crystal & space group & case & theory & remark & result & observed \\
\hline
VSbS$_{3}$ & Pnma, #62 & - & r2SCAN+rVV10 & - & Sb quadrupolar coupling magnitude 315 MHz; frequency of the uppermost Sb NQR line 93.2 MHz & - \\
zirconium(III) chloride & C2/m, #12 & - & r2SCAN and r2SCAN+rVV10 & - & total (electronic + ionic) dielectric constant 6.3 & - \\
cubic Laves phase Ir$_{2}$Gd & - & - & r²SCAN & - & atomic volume 18.0 Å^3/atom & volume 17.93 Å³/atom (diffraction) \\
Fe$_{4}$OF$_{7}$ & Cm, #8 & - & r2SCAN+U shifted to the HSE06 gap & - & refractive index n (λ → ∞) 1.68; ε$_{∞}$ 2.83; n at 589 nm 1.74; optical anisotropy Δn in the long-wavelength limit 0.186; 589 nm birefringence 0.262; E$_{onset}$ (direct absorption, α = 1/μm) 3.09 eV & - \\
Al6Ge5 & R-3c & Ge vacancy, site 18e at 0.35 0 0.25 & r2SCAN with HSE06 band edges & - & ZPL energy for electron capture by the 0 charge state 0.46 eV; relaxation energy for electron capture in charge state 0 0.13 eV; average phonon energy ⟨ħω⟩ for electron trapping at a defect of charge 0 24 meV; lower bound on the Huang–Rhys factor S for electron capture in charge state 0 5.5; classical electron capture barrier ΔE$_{b}$ (initial charge 0) 0.20 eV; E$_{em}$ (radiative e⁻ capture, initial charge 0) 0.33 eV & - \\
MgCaBaSbP & Cmc2$_{1}$, #36 & electron carriers & r2SCAN + spin-orbit coupling & The undoped crystal's own electrons and holes change the coefficient by 10 μV/K or more up to 10¹⁸ per cm³ at 900 K, and the second set's often at heavier doping and lower temperature too. Those values hang on the gap, and on giving electrons and holes the same relaxation time. r2SCAN usually makes a gap too narrow. HSE06 gives these bands a gap of 1.19 eV & maximum PF/τ at 300 K 4.0 ×10¹⁰ W/(m K² s); maximum PF/τ at 600 K 10 ×10¹⁰ W/(m K² s); maximum PF/τ at 900 K 17 ×10¹⁰ W/(m K² s) & - \\
Rh$_{4}$FeHfMg$_{2}$ & P4/mmm, #123 & - & r²SCAN & - & real dielectric function ε$_{1}$(633 nm) 1.5; imaginary part of the dielectric constant at a wavelength of 633 nm 22 & - \\
PdAg$_{2}$Rb$_{2}$Cl$_{6}$ & C2/m, #12 & - & r2SCAN+rVV10 & - & Cl 3p PDOS per atom integrated over occupied states 5.5; Cl 3p-band center vs. VBM (occupied states) -2.41 eV & - \\
TbErCl6 & C2 & - & r2SCAN+rVV10 & 4f levels left out & E_above_hull 31 meV per atom; density 3.78 g/cm³ & - \\
W$_{5}$V$_{4}$Ta & P4/mmm, #123 & - & r²SCAN & - & ratio of absorption cross-section to particle volume for a small sphere suspended in water at wavelengths of 400 to 700 nm 11 μm²/μm³; ratio of absorption cross-section to particle volume for a small sphere suspended in water at wavelengths of 700 to 1350 nm 4.7 μm²/μm³ & - \\
Rb4Ce3UTe8 & R-3m & - & r2SCAN+rVV10 & - & E_above_hull 0.0 meV per atom; cohesive energy per atom 4.21 eV atom⁻¹; density 5.30 g/cm³; formation energy per atom including spin-orbit coupling -1.535 eV atom⁻¹ & - \\
monoclinic sodium scandium neptunium sulfide (Na2ScNpS4) & P2/m & - & r²SCAN & - & magnitude of the spin contribution to the neptunium magnetic moment in the presence of SOC 3.40 μ_B; total spin mag. moment incl. SO coupling 3.87 μB per formula unit & - \\